Computed values

rhombohedral Bi2Sb2Te3 (R-3m, rhombohedral); r2SCAN+rVV10; bulk modulus B 35 GPa
tetragonal AgScZr2 (P4mm, tetragonal); r²SCAN; enthalpy of formation -0.1 eV per atom
P63/mmc Ho(10-10) on C2/c LuNbO4(010); r2SCAN+rVV10; minimum distance across the interface d_min 2.25 Å; interface dipole -0.52 eV
β-CuSCN (P6_3mc, hexagonal), substitutional P impurity at the S site (P_S), in equilibrium with the competing phases the host would decompose into; r2SCAN with HSE06 band edges; defect formation energy ΔH_D,q (q = 0, E_F = E_V) 1.46 eV; defect formation energy ΔH_D,q (q = -1, E_F = E_V) 2.65 eV
Ti2Fe3P2 (R3m); PET-OMat-S (machine-learned potential); bulk modulus B 204 GPa
Hf2S(10-10) [P6_3/mmc] on KHoS2(0001) [R-3m]; r2SCAN+rVV10 (remark: this method failed a lab check: work of separation); work of separation W_sep 0.242 J/m^2
cubic Y2O3 (Ia-3), Zr on Y's site, site 8a at 0 0 0, in the growth that favours it most; r2SCAN with HSE06 band edges (remark: further charges may be stable); formation energy with the Fermi level at midgap -1.36 eV
Y3Sc2InN6 (C2/m), +2.4% uniaxial strain along [010]; LDA; calculated minimum direct energy gap 0.570 eV
tetragonal PdCu4Au2 (P-4m2, tetragonal); WC; average DOS within approximately ±0.4 eV of the Fermi level 0.313 states/eV per atom
rhombohedral CuAlHf2O6 (R3, rhombohedral), at 8 GPa; HSE06; calculated minimum direct energy gap 3.641 eV
trigonal EuCd2As2 (P-3m1, trigonal); r2SCAN+rVV10; spontaneous magnetization 0.66 T; DOS spin polarization at E_F 61 % [expt.: saturation moment per atom 1.4 μB (trigonal layered, 4 K, magnetometry)]
monoclinic InCrF4 (C2/m, monoclinic), temperature: 300 K; r2SCAN+U+rVV10; lattice thermal conductivity (κ_l) along [100] 1.8 W/m-K; phonon thermal conductivity along b 3.5 W/m-K; lattice thermal conductivity along [001] 0.61 W/m-K